Simulation summary

compound; symmetry; system; theory; remark; result; measured
La2SiO5; C2/c; -3% biaxial strain in the (001) plane; PBEsol; -; static relative permittivity 16; -
monoclinic B4In2Ir5; Cm, No. 8; -; r2SCAN; -; bulk modulus K 212 GPa; -
cubic GePb4Sn3; P-43m, No. 215; -; HSE06; -; wavenumber of the lowest-lying optical phonon at the Brillouin zone centre (negative if imaginary) 24.21 1/cm; -
monoclinic Hg2Pb3S5; C2/m, No. 12; -; N12; -; orientationally averaged effective hole mass (harmonic average) 0.524 m₀; -
C7H13FeNO9; P-1; -; r2SCAN+U+rVV10 shifted to the HSE06 gap; -; "long-wavelength index of refraction 1.76; optical dielectric constant 3.09; index of refraction at 589 nm 1.82; Δn(λ → ∞) 0.381; birefringence (λ = 589 nm) 0.767; photon energy at which the direct absorption coefficient reaches 1 μm⁻¹ 1.91 eV"; -
C20H10N4O2; P-1; -; HSE06; -; calculated energy band gap 1.8 eV; -
NaRu(PO4)2; R-3; -; r2SCAN; -; CBM effective mass 3.70 m₀; -
monoclinic Al11Mg17Rh; Cm, No. 8; -; r2SCAN; -; density of states at the Fermi energy 0.33 per eV per atom; -
monoclinic La2SnTe; C2/c, No. 15; -; r2SCAN+rVV10; -; "modulus of elasticity in shear 28.9 GPa; Young modulus 73.1 GPa; Poisson's coefficient ν 0.27; volumetric mass density 6.24 g/cc; bulk modulus B 52.2 GPa; universal anisotropy index A^U 2.0"; -
orthorhombic CuLaMg2S4; Cmcm, No. 63; p-type conduction; HSE06 + spin-orbit coupling; -; "Seebeck coefficient S at T = 600 K and doping concentration 1e+18 cm⁻³ 631 μV/K; Seebeck coefficient S at T = 600 K and doping concentration 1e+19 cm⁻³ 434 μV/K; Seebeck coefficient S at T = 600 K and doping concentration 1e+20 cm⁻³ 244 μV/K; Seebeck coefficient S at T = 600 K and doping concentration 1e+21 cm⁻³ 92 μV/K"; -
hexagonal Nb3S6Y; P63/mcm, No. 193; -; r2SCAN + spin-orbit coupling; The undoped crystal's own electrons and holes change the coefficient by 10 μV/K or more up to 10¹⁸ per cm³ at 600 K and up to 10¹⁹ at 900 K, and the second set's often at heavier doping and lower temperature too. Those values hang on the gap, and on giving electrons and holes the same relaxation time. r2SCAN usually makes a gap too narrow. HSE06 gives these bands a gap of 0.85 eV; undoped thermopower at 900 K with ∇T along a 31 μV/K; -
monoclinic As2BiLa4Se; P2/m, No. 10; -; r2SCAN+rVV10; -; "hyperbolic window width 0.00 eV; mean ε2 over 800–2500 nm (interband only, no Drude term) 1.6"; -
Ba2Mg6ZnGa; R-3m; -; r2SCAN; -; "hyperbolic window width 0.00 eV; mean ε2 over 800–2500 nm (interband only, no Drude term) 40"; -
Ta4NbGeB2; I4/mcm; -; r2SCAN; -; "principal EFG component Vzz at the Ta site -13.0 ×10²¹ V/m²; Ta quadrupolar asymmetry parameter ηQ 0.42; absolute value of the nuclear quadrupole coupling constant of tantalum 994 MHz; highest-frequency Ta NQR line 209 MHz; principal EFG component Vzz at the Nb site 8.91 ×10²¹ V/m²; Nb quadrupolar asymmetry parameter ηQ 0.00"; -
cubic Ba2NbO6Ti; Fm-3m, No. 225; -; HSE06; -; "maximum magnitude of the atomic-sphere moment μ(Ti) 0.37 Bohr magnetons; maximum magnitude of the atomic-sphere moment μ(Nb) 0.24 Bohr magnetons"; -
rhombohedral AgAlF6; R-3, No. 148; -; RPA@r2SCAN; doubtful: a missing or small moment may come from starting with too little spin, or none; ΔEf -2.2 eV per atom; -
tetragonal CdS (cadmium sulphide); P42/mnm, No. 136; -; Stillinger-Weber (force field); -; volume per atom 27 A^3/atom; CdS (F-43m): volume = 24.81 Å³/atom (diffraction)
LaRh6SiSb3; P-6m2; -; r2SCAN; -; "bare intraband plasma frequency ħω_p 3.26 eV; lowest principal unscreened plasma frequency 3.16 eV; lowest plasmon frequency 16.67 eV; solar absorptance at zero transmittance 47 %; visible light transmission (VLT) through a 10 nm film 19 %; hyperbolic window width 0.00 eV"; -
monoclinic As4Ba3Zn2; C2/m, No. 12; electron carriers; r2SCAN + spin-orbit coupling; The undoped crystal's own electrons and holes change the coefficient by 10 μV/K or more up to 10²⁰ per cm³ at 300 K, up to 10²⁰ at 600 K and up to 10²⁰ at 900 K, and the second set's often at heavier doping and lower temperature too. Those values hang on the overlap, and on giving electrons and holes the same relaxation time. r2SCAN can close a real gap. HSE06 gives these bands no gap; "Seebeck coefficient S at T = 600 K and doping concentration 1e+18 cm⁻³ -11 μV/K; Seebeck coefficient S at T = 600 K and doping concentration 1e+19 cm⁻³ -13 μV/K; Seebeck coefficient S at T = 600 K and doping concentration 1e+20 cm⁻³ -31 μV/K; Seebeck coefficient S at T = 600 K and doping concentration 1e+21 cm⁻³ -23 μV/K"; -
CaCN2(01-12) covered by Ni3S2(10-11); -; -; r2SCAN+rVV10; this method failed a lab check: work of separation; work of separation per unit area 0.622 J m-2; -
Cs2GeCl4Br2; I4/mmm; -; SCAN; -; ΔEf -1.6 eV per atom; -
orthorhombic As3SSc4; Cmmm, No. 65; -; MS-PBEl; -; D(E) averaged from about 0.2 eV below to about 0.2 eV above EF 0.224 states/eV per atom; -
tetragonal LaOPTi; P4/nmm, No. 129; -; r2SCAN; -; bulk modulus K 89 GPa; -
NiH4I2O10·6H2O; P21/c; -; r2SCAN+rVV10; -; magnetic moment 0.1 μ_B/atom; -